Computed values

We ran r²SCAN+U on As₂Ba₂O₁₀Pu [C2/m, No. 12] and found that its net magnetic moment μ is 0.13 Bohr magnetons per atom. When CdO₆PbTe [P312, No. 149] is calculated with r²SCAN (remark: without LO-TO splitting), the highest optical phonon frequency at Γ is 669 1/cm. In the lab, Hg3Se4Tl2 (C2/c) shows an optical gap of 1.57 eV (at an unstated temperature). When Hg₃Se₄Tl₂ [C2/c, No. 15] (structure relaxed with r2SCAN+rVV10) is calculated with r²SCAN0, the theoretical minimum direct band gap is 2.76 eV. When FePd₄Pt₃ [Pmmn, No. 59] is calculated with r²SCAN, the free-carrier plasma frequency is 3.92 eV, the rms Fermi velocity ⟨v_F²⟩^(1/2) is 3.38 ×10⁵ m/s, the ρ_0λ product is 13.5 ×10⁻¹⁶ Ω m², the minimum plasma frequency is 3.83 eV, the ω_p,max is 4.09 eV and the figure of merit ρλ along the optimal transport axis is 12.0 ×10⁻¹⁶ Ω m². We ran r²SCAN on G-phase Co₁₆Ge₇Ta₆ and found that its largest site-resolved magnetic moment is 1.28 μ_B, its magnetic polarization J is 0.00 T, its unsigned degree of spin polarisation at E_F is 0.00 % and its energy gain of the FM state over the most stable alternative spin configuration is -16 meV per magnetic atom. When Pd₂Y₃Zn [P4/mmm, No. 123] is calculated with r²SCAN, the Y 4d projected DOS at the Fermi level (states/eV per Y atom) is 0.73, the Pd 4d projected DOS at the Fermi level (states/eV per Pd atom) is 0.19 and the Zn 3d projected DOS at the Fermi level (states/eV per Zn atom) is 0.014. When Ga₄In₃Mg₂ [P1̄, No. 2] is calculated with r²SCAN, the hyperbolic bandwidth is 0.00 eV and the average interband ε₂ between 800 and 2500 nm is 88. We ran HSE06+BSE on CsC [P-62m] and found that its E_B of the lowest-lying direct exciton is 0.881 eV and its refractive index n at 589 nm with electron-hole interaction is 1.906. We ran r²SCAN on Ba₁₆MoO₄₈Ti₁₂Zr₃ [Cm, No. 8] and found that its net magnetic moment μ is 0.00 Bohr magnetons per atom. We ran r²SCAN on Ag₉Ge₂IO₈ [C2/m, No. 12] and found that its free-carrier plasma frequency is 0.49 eV, its rms Fermi velocity ⟨v_F²⟩^(1/2) is 1.93 ×10⁵ m/s, its ρ_0λ product is 492 ×10⁻¹⁶ Ω m², its minimum plasma frequency is 0.43 eV, its ω_p,max is 0.52 eV and its figure of merit ρλ along the optimal transport axis is 404 ×10⁻¹⁶ Ω m². We ran r²SCAN on CaMgSn [Pnma, No. 62] and found that its ε_1 at 633 nm is 19 and its imaginary permittivity ε″ at 633 nm is 27. When GeNbS₃ [Pnma, No. 62] is calculated with r²SCAN+rVV10, the Ge 4s projected DOS at the Fermi level (states/eV per Ge atom) is 0.054, the Ge 4p projected DOS at the Fermi level (states/eV per Ge atom) is 0.19, the Nb 4d projected DOS at the Fermi level (states/eV per Nb atom) is 1.14 and the S 3p projected DOS at the Fermi level (states/eV per S atom) is 0.18. We ran r²SCAN with HSE06 band edges on strontium-site holmium in GaO₆SbSr₂ [I4/m, No. 87] (remark: 4f levels left out) and found that its donor level (+1/0) above E_v is 3.22 eV and its donor level (+1/0) below E_c is 0.01 eV. When MnPd₅Sn [P4/mmm, No. 123] is calculated with r²SCAN, the (ρλ)_max (worst transport axis) is 13.3 ×10⁻¹⁶ Ω m² and the transport spin polarization is 28 %. As measured, BN (h-BN, P63/mmc) has a defect level below the conduction band of 1.2 eV (film, for Si, donor, approximate, measured above 700 K, temperature-dependent resistivity). As measured, BN (hexagonal, P63/mmc) has a defect level below the conduction band of 1.2 eV (film, for Si, donor, measured above 700 K, temperature-dependent resistivity). When nitrogen-site silicon in hexagonal BN is calculated with DD-RSH-CAM, the transition level (+3/+1) above E_v is 0.84 eV, the transition level (+3/+1) below E_c is 5.89 eV, the donor level (+1/0) above E_v is 3.20 eV, the donor level (+1/0) below E_c is 3.54 eV, the acceptor level (0/−1) above E_v is 3.66 eV and the acceptor level (0/−1) below E_c is 3.08 eV. We ran r²SCAN on B2 PtTi (remark: elastically unstable) and found that its C11 is 181 GPa, its C12 is 210 GPa and its C44 is 49.5 GPa. We ran r²SCAN on IrPdV [P6₃/mmc, No. 194] (in the unit cell of VIrCo) and found that its D(E) averaged from about 0.2 eV below to about 0.2 eV above E_F is 0.882 states/eV per atom. We ran GGA-PBEsol on carbon-site hydrogen (site 1 of 2) in C₂Hf₄N₃Nb [Cm, No. 8] (on 1 of 6 sublattice sites) and found that its ΔE_sub is 1.23 eV. When AlAs₂Ga₃P₂ [R3m, No. 160] (biaxial ε_∥ = +3%, (112̄0) plane) is calculated with r²SCAN (remark: doubtful), the average high-frequency dielectric constant is 10.07 and the directionally averaged long-wavelength refractive index is 3.174. We ran r²SCAN on Li₂NiSi [F4̄3m, No. 216] and found that its heat of formation is -0.34 eV/atom. When CoO₆ReSr₂ [R3̄, No. 148] is calculated with r²SCAN+U (remark: without LO-TO splitting), the highest optical phonon frequency at Γ is 807 1/cm. We ran r²SCAN on a Ca₅N₄Pm₇Sn₂Tl₂(001) slab [P2/m, No. 10] and found that its surface energy γ is 0.97 J/m². We ran GGA-PBEsol on Hf3Sn [Pm-3m] and found that its RI at 589 nm is 2.597 and its k (193 nm) is 2.742. We ran r²SCAN on AlGe₃Ir₄Sr₂ [P4̄m2, No. 115] and found that its interband contribution to ε_2 at 3 eV is 11 and its interband contribution to ε_2 at 5 eV is 5.5. We ran r²SCAN on a Ni₂Pr₂Sn(001) slab [Immm, No. 71] (outermost layer Pr, subsurface Ni₂Sn) and found that its E_vac − E_F is 2.05 eV. We ran r²SCAN+rVV10 on Ti₂O₃ (011̄2) on a Si₃Ge (112) [diamond structure (110)] substrate (remark: this method failed a lab check: work of separation) and found that its ideal work of separation is 1.37 J/m². When NbS₆Zr₂ [C2/m, No. 12] is calculated with HSE, the magnitude of the largest Nb magnetic moment within atomic spheres is 0.50 μ_B. We ran HSE on O₄Ra₂Sn [I4/mmm, No. 139] and found that its net magnetic moment μ is 0.00 Bohr magnetons per atom. When GePtZr [P6̄m2, No. 187] is calculated with PET-OMat-S (machine-learned potential) (remark: without LO-TO splitting), the highest optical phonon frequency at Γ is 231 1/cm. When C₇H₃ClN₂O₂ [P1̄, No. 2] (P = 4.5 GPa) is calculated with rVV10 (remark: doubtful: the cell isn't fully relaxed), the theoretical band gap is 2.20 eV. We ran WC on Cd substituting for In in Rh2PtIn [I4/mmm] (1 in 8) and found that its D(E) averaged from about 0.4 eV below to about 0.4 eV above E_F is 1.112 states/eV per atom. We ran r²SCAN on silicon-site indium in a-Hf₁₆.₆₇Si₁₆.₆₇O₆₆.₆₇ (at.%) (⟨E_f⟩ over sites, E_F − E_VBM = 0 eV, elemental reservoirs: In in its tetragonal structure and Si) (remark: the same calculation in HSE06 failed its lab check; a learned potential made the glass) and found that its defect formation energy (q = 0) is 6.41 eV, its defect formation energy (q = -1) is 6.97 eV, its defect formation energy (q = -2) is 10.82 eV and its defect formation energy (q = -3) is 14.42 eV.